First-principles data

At the r2SCAN + spin-orbit coupling level, p-type carriers in GaScCa2S5 [#36] shows a thermoelectric power at 300 K and a carrier density of 1e+18 cm⁻³ of 525 μV/K, a thermoelectric power at 300 K and a carrier density of 1e+19 cm⁻³ of 333 μV/K, a thermoelectric power at 300 K and a carrier density of 1e+20 cm⁻³ of 176 μV/K and a thermoelectric power at 300 K and a carrier density of 1e+21 cm⁻³ of 64 μV/K.
According to HSE06 hybrid DFT, copper metagermanate [#55] has a largest sphere-integrated Cu moment magnitude of 0.77 μ_B and a largest sphere-integrated O moment magnitude of 0.11 μ_B.
At the MS-PBEl level, an Au-on-Zn substitution (Au_Zn) (site 2 of 3) in Zn5Ba [#63] (1 in 20) shows a density of states within about 0.4 eV of the Fermi energy of 0.404 states/eV per atom.
According to HSE06 hybrid DFT, a Ga-on-In substitution (Ga_In) in cubic diindium trioxide (remark: shallow levels aren't counted) has an upper limit of the stable charge-state range of 1 e and a minimum stable charge of 0 e.
According to r2SCAN meta-GGA, amorphous Ni85N15 (remark: a learned potential made the glass; some cells are partly ordered; this method failed its lab check) has a phonon contribution to the thermal conductivity at 300 K of 0.83 W m-1 K-1.
According to r2SCAN meta-GGA, bismuth nickel oxide [#62] has a largest site-resolved magnetic moment of 1.60 μ_B, a magnetization of 0.00 T and a magnetic energy difference ΔE = E_other − E_FM (lowest-energy other order) of -28 meV per magnetic atom. Experiment gives BiNiO3 (P-1) an ordered moment of 1.76 μB (for Ni, 5 K, neutron powder diffraction).
At the r2SCAN meta-GGA level, Ca2IrGa2 [C2/m] shows a nearest-neighbour bond length d(Ir–Ga) of 2.48 Å, a nearest-neighbour bond length d(Ca–Ga) of 3.03 Å and a nearest-neighbour bond length d(Ca–Ir) of 3.12 Å.
According to HSE06 hybrid DFT, a Si-on-La substitution (Si_La) in A-lanthanum sesquioxide has a metastable (0/+1) CTL above the VBM of 4.76 eV, a metastable (0/+1) CTL below the CBM of 0.55 eV, a metastable (−1/0) CTL above the VBM of 4.54 eV and a metastable (−1/0) CTL below the CBM of 0.76 eV.
According to r2SCAN+U, Mo3Zn2Ag2O12 [#1] has a formation energy from the elements of -1.6 eV per atom.
According to r2SCAN+rVV10, AlIn4CuSe8 [#111] has a mean Bader atomic volume of copper of 15.5 Å3, a mean Bader atomic volume of indium of 21.0 Å3, a mean Bader atomic volume of aluminum of 6.5 Å3 and a mean Bader atomic volume of selenium of 33.7 Å3.
According to r2SCAN meta-GGA, ZnTi2B2 [#65] has an atomic volume of 11 Å^3/atom.
According to r2SCAN meta-GGA, Ga2InB2As5 [#44] has a hole eff. mass (directional harmonic avg.) of 0.136 m0, an ω_max(Γ) of the simulation cell of 588.3 cm^-1 and an InGa4As5–InB4As5 mixing energy (Imm2 endmembers as reference) of 68.60 meV/atom.
At the HSE06 hybrid DFT level, PaLaCa2S6 [#146] shows a calculated energy gap of 3.4 eV.
At the r2SCAN+rVV10 level, TlLiCs2Br6 [#225] shows a highest zero-field quadrupole resonance frequency of the Br nuclei of 116 MHz.
At the r2SCAN meta-GGA level, Al3NiSc3Ge2 [#189] shows an interband contribution to ε_2 at 3 eV of 15 and an interband contribution to ε_2 at 5 eV of 11.
At the r2SCAN+rVV10 level, an Ir(111) coating on BaO(001) (rock salt structure) shows a vertical distance across the interface of 2.32 Å.